Computed values

BeC2N2Se2 [Fdd2, orthorhombic] was studied in r2SCAN+rVV10, where its ε(0) equals 3.8. F6Hg2Si [P3m1, trigonal] was studied in DFT (r2SCAN), where its E_form equals -2.45 eV per atom. Within DFT (PBEsol), hexagonal close-packed lutetium is found to have a DOS within ~0.2 eV of EF of 1.627 states/eV per atom, an arithmetic mean of the Voigt and Reuss shear moduli of 35.95 GPa, a Young's modulus (Voigt–Reuss–Hill average) of 87.06 GPa, an elastic modulus C11 of 99.73 GPa, an elastic modulus C12 of 29.24 GPa and an elastic modulus C13 of 23.16 GPa. Experiment gives Lu (P63/mmc) a shear modulus of 27.2 GPa (hcp, 300 K), a Young's modulus of 68.4 GPa (hcp, 300 K), a C11 of 86.2 GPa (single crystal), a C12 of 32 GPa (single crystal, ultrasonic) and a C13 of 28 GPa (hcp, single crystal, 300 K, adiabatic). B2 OsTi was studied in DFT (r2SCAN), where its E_form equals -0.81 eV per atom. Cs2LiNbO4 [Cmc2_1, orthorhombic] was studied in DFT (r2SCAN), where its dn_avg/dP equals 17.60 10⁻³ per GPa, its highest photoelastic stress coefficient equals 10.92 per TPa, its maximum acousto-optic figure of merit M2 for longitudinal waves equals 13.76 10⁻¹⁵ s³/kg and its max. Brillouin FOM (n⁷p²/ρv) equals 182.5 10⁻⁹ m² s/kg. Within rev-vdW-DF2, antifluorite sodium oxide is found to have a magnetic moment per atom of 0.00 μ_B/atom. AlFeLa2O6 [R-3, rhombohedral] was studied in PET-OMat-S (machine-learned potential) (remark: without LO-TO splitting), where its highest Γ-point phonon frequency equals 600 1/cm. Within DFT (r2SCAN), F6ITl [R3, rhombohedral] is found to have a ρ_calc of 5.13 g cm⁻³, a signed distance to the hull of all other phases (positive above) of 45 meV/atom and a cohesive energy of 2.80 eV per atom. Within r2SCAN+rVV10, Nb6OSr [P4/nmm, tetragonal] is found to have an E_form of -0.59 eV per atom. Within PBE+D3(BJ), AlB2Ga3P6 [P-6m2, hexagonal] is found to have a ρ_calc of 3.458 g cm⁻³, a mean nearest-neighbor separation of 2.188 angstrom, a lattice parameter a of 3.680 angstrom, a c of 18.16 angstrom and an average nearest-neighbor distance at the 3-coordinate P site of 2.205 angstrom. As2FeGa [I-42d, tetragonal] was studied in DFT (r2SCAN), where its ρ_calc equals 5.17 g cm⁻³ and its cohesive energy equals 3.42 eV per atom. AlB2-type niobium diboride [P6/mmm, hexagonal] (-1% uniaxial strain along [11-20]) was studied in DFT (PBEsol), where its DOS within ~0.2 eV of EF equals 0.342 states/eV per atom, its mean carrier speed at the Fermi energy equals 8.232 10⁵ m/s, its polarization-averaged intraband plasma energy equals 8.584 eV, its direction-averaged resistivity scaling figure of merit (ρ0λ) equals 6.002 10⁻¹⁶ Ω m², its strain-induced change in total energy equals 1.527 meV/atom and its stress along the uniaxial loading direction (positive for tension) equals -5.437 GPa. Fe3Li2O8V [Amm2, orthorhombic] was studied in hybrid DFT (HSE06), where its calculated band gap Eg equals 3.26 eV. Ag2Br4Fe [Pmn2_1, orthorhombic] was studied in r2SCAN+U+rVV10, where its ρ_calc equals 4.88 g cm⁻³ and its signed distance to the hull of all other phases (positive above) equals 72 meV/atom. HfSeTe [R3m, rhombohedral] (on the lattice of MoSeTe) was studied in DFT-LDA, where its DOS within ~0.2 eV of EF equals 0.813 states/eV per atom and its mean carrier speed at the Fermi energy equals 3.409 10⁵ m/s. wurtzite lithium fluoride [P6_3mc, hexagonal] was studied in DD-r2SCANH, where its calculated band gap Eg equals 14.42 eV. Measurements on LiF (Fm-3m) find a band gap of 13.6 eV (direct, at zone centre).